DFT results

Sr3SiO5 [P4/ncc] was studied in an estimate of Ce³⁺'s light (r²SCAN+U ΔSCF and a learned potential's force constants), where its estimated Stokes shift of the Ce³⁺ emission equals 0.37 eV and its estimated bandwidth of each component of the Ce³⁺ emission doublet at 300 K equals 246 meV.
CaGdTh(PO4)3 [P1] was studied in an estimate of Ce³⁺'s light (r²SCAN+U ΔSCF and a learned potential's force constants), where its estimated Stokes shift of the Ce³⁺ emission equals 0.61 eV and its estimated bandwidth of each component of the Ce³⁺ emission doublet at 300 K equals 312 meV.
LuO2H [R-3m] was studied in an estimate of Ce³⁺'s light (r²SCAN+U ΔSCF and a learned potential's force constants), where its estimated Stokes shift of the Ce³⁺ emission equals 0.27 eV and its estimated bandwidth of each component of the Ce³⁺ emission doublet at 300 K equals 253 meV.
Gd3Si2O6Cl5 [C2/m] was studied in an estimate of Ce³⁺'s light (r²SCAN+U ΔSCF and a learned potential's force constants), where its estimated Stokes shift of the Ce³⁺ emission equals 0.20 eV and its estimated bandwidth of each component of the Ce³⁺ emission doublet at 300 K equals 183 meV.